Calculated properties

barium yttrium tantalate (No. 87); MACE-MPA-0 (machine-learned potential); ΔE<sub>f</sub> -3.32 eV per atom
chalcopyrite ZnGeP2 (I-42d), -0.5% biaxial strain in the (110) plane; DFT-r2SCAN; static relative permittivity 12.1; vs measured: unstrained ZnGeP2 (chalcopyrite, I-42d): static permittivity 11.48
Pd2B (Pnnm), at 4 GPa; DFT-r2SCAN; cell parameter a 4.680 angstrom; b-axis lattice constant 5.109 angstrom; lattice parameter c 3.131 angstrom; calculated density 9.921 g/cm³; average nearest-neighbor distance ⟨d<sub>NN</sub>⟩ 2.101 angstrom; ⟨d⟩ from the Pd site to its 3 NNs 2.108 angstrom; vs measured: Pd2B (Pnnm): a = 4.692, b = 5.127, c = 3.11 Å (diffraction, on the paper's own axes); Pd2B (orthorhombic, Pnnm) at ambient pressure: density 9.93 g/cm³ (theoretical density from lattice)
Bi1 Mg2 O6 P1 (No. 62), oxygen-site fluorine, 8d (0.0, 0.5, 0.83), at the defect's most favourable chemical potentials; r2SCAN with HSE06 band edges; energy of formation for net charge +1 with the electron chemical potential at the VBM -2.12 eV; energy of formation for net charge 0 with the electron chemical potential at the VBM 2.00 eV; energy of formation for net charge -1 with the electron chemical potential at the VBM 5.66 eV
NaTl2AlF6 (Fm-3m), Hg substituting for Tl, 1 in 8; DFT-r2SCAN; substitution energy E<sub>sub</sub> 2.49 eV
HfPtGa (P-6m2); DFT-HSE06; ΔE<sub>f</sub> -0.97 eV per atom
Co<sub>2</sub>Si (001) on top of BaO (100); r2SCAN+rVV10; minimum atom–atom distance between film and substrate 1.79 angstrom; interface dipole potential step ΔV 2.42 eV
interface of InAs<sub>0.75</sub>Sb<sub>0.25</sub> with Al<sub>0.6875</sub>Ga<sub>0.3125</sub>Sb grown on InAs<sub>0.6875</sub>Sb<sub>0.3125</sub>(110); HSE06 + SOC (remark: a layer has next to no gap); conduction band step from InAs<sub>0.75</sub>Sb<sub>0.25</sub> to Al<sub>0.6875</sub>Ga<sub>0.3125</sub>Sb 1.278 eV; valence band step from Al<sub>0.6875</sub>Ga<sub>0.3125</sub>Sb to InAs<sub>0.75</sub>Sb<sub>0.25</sub> -0.100 eV; calculated energy gap of InAs<sub>0.75</sub>Sb<sub>0.25</sub> 0.001 eV; calculated energy gap of Al<sub>0.6875</sub>Ga<sub>0.3125</sub>Sb 1.179 eV
Ba2 Hf1 O6 Ta1 (210) (No. 225); r2SCAN+rVV10; surface energy γ 1.52 J/m2
In1 Mg2 (No. 71); DFT-PBEsol; lowest zone-center optical phonon frequency (negative if imaginary) 94.09 cm^-1; EPC constant λ 0.338; electron MFP at 300 K 19.78 nm
Pt2Al (I4/mmm); optPBE-vdW; ΔE<sub>f</sub> -0.82 eV per atom; vs measured: Pt2Al (Pmma): formation enthalpy -264 kJ/mol (quoted from the de Boer 1988 and Pretorius 1991 compilations)
1T'-MoTe<sub>2</sub> (001) on top of V<sub>2</sub>O<sub>5</sub> (001); r2SCAN+rVV10; minimum atom–atom distance between film and substrate 3.09 angstrom; interface dipole potential step ΔV -2.53 eV
La4 Mo2 O11 (No. 86); r2SCAN+U; n(O 2p) per atom summed over filled states 4.8; centroid of the occupied O 2p PDOS (E<sub>VBM</sub> = 0) -3.04 eV
Ca3IrO6 (P21/c), at 300 K; DFT-r2SCAN; frequency below which phonons contribute 50% of κ<sub>L</sub> in 100 nm grains 71 cm^-1; frequency below which phonons contribute 90% of κ<sub>L</sub> in 100 nm grains 232 cm^-1
Al1 Pt5 Zn2 (No. 55); DFT-r2SCAN; NN Pt–Al separation 2.54 angstrom; NN Pt–Zn separation 2.64 angstrom
Bi3 Ca2 In1 (No. 15); r2SCAN+rVV10; d<sub>NN</sub>(Bi–Bi) 3.17 angstrom; NN In–Bi separation 3.19 angstrom; NN Ca–Bi separation 3.20 angstrom